Measured properties

- C6H6O3N2 (Pbcm, Z = 4, 153 K, diffraction): unit-cell volume (experimental) 667.4 Å³
- Mn3SnC (cubic antiperovskite, Pm-3m, Z = 1, 300 K, powder XRD): unit-cell volume (experimental) 63.84 Å³